First-principles data

Formula & Space group & Case & Method & Remark & Calculated bandgap [eV] & observed \\
\hline
neodymium dititanate (Nd$_{2}$Ti$_{2}$O$_{7}$) & P$\bar{1}$ & NSP calculation & r2SCAN & 4f levels left out & 3.4 & - \\
B1 magnesium oxide & - & at a pressure of 6 GPa & HSE06@PBE & - & 6.9 & MgO (Fm-3m) at ambient pressure: band gap 7.8 eV \\
alpha-hafnium nitride iodide & - & - & HSE06+D3 & - & 2.6 & - \\
zirconia (ZrO$_{2}$) & P4$_{2}$/nmc & +1% (001) biaxial strain & GW (G0W0 from PBE) & - & 5.3 & unstrained ZrO2 (tetragonal, P42/nmc): band gap 5.8 eV \\
TaNbN$_{2}$(010) surface & Imm2 & 7.2 Å thick film & HSE06 & - & 0.0 & - \\
h-boron nitride & - & +2.4% equibiaxial strain in (0001), other strain components zero & PBE0@PBE & - & 5.3 & unstrained BN (hexagonal, P63/mmc): band gap 6.0 eV (direct) \\
PdAsSe & P213 & - & PBE & - & 0.0 & - \\
Ca$_{2}$Ir & P4$_{2}$/mnm & - & PBE & - & 0.0 & - \\
TlCl & Cmcm & - & an optimally tuned hybrid with spin-orbit coupling & - & 3.5 & TlCl (Pm-3m): band gap 3.22 eV (indirect) \\
beryllium carbide (Be$_{2}$C) & Fm$\bar{3}$m & +3% equibiaxial strain in (001), other strain components zero & PBE & - & 0.7 & - \\
ThPN & Cmcm & - & HSE06 & - & 0.0 & - \\
Na$_{2}$Ag$_{2}$Sn & R$\bar{3}$m & - & r2SCAN & - & 0.0 & - \\
RbIBrCl & Cm & - & r2SCAN+rVV10 & - & 2.1 & - \\
cubic potassium tantalate & - & [001] axis strained uniaxially by -4.5% & GLLB-SC & - & 4.4 & unstrained KTaO3 (Pm-3m): band gap 3.6 eV (powder, diffuse reflectance absorption spectroscopy) \\
orthorhombic barium orthosilicate & - & - & an optimally tuned hybrid with spin-orbit coupling & - & 7.7 & - \\
KAlTiO$_{4}$ & P6$_{3}$ & - & GW (G0W0 from r2SCAN) & - & 7.7 & - \\
Ti3O2 & Amm2 & - & r2SCAN & - & 0.0 & - \\
CsRb$_{3}$NaH$_{5}$ & P4/nmm & - & HSE06 & - & 3.6 & - \\
rhombohedral LaOF & R-3m & - & HSE06@PBE & - & 6.6 & - \\
MgV(OH)$_{6}$ & R3 & - & r2SCAN+U+rVV10 & - & 1.5 & - \\
LiPd$_{2}$Cu & R$\bar{3}$m & - & r2SCAN & - & 0.0 & - \\
MgCdZnTe3 & P3m1 & - & PBEsol+D3(BJ) & - & 1.0 & - \\
Ca$_{2}$H$_{3}$I & P$\bar{3}$m1 & start: r²SCAN & GW (G0W0 from r2SCAN) & - & 3.4 & - \\
PdBi & P6$_{3}$/mmc & - & WC & - & 0.0 & PdBi (orthorhombic, Cmc21): band gap 0 eV (a metal, no gap) \\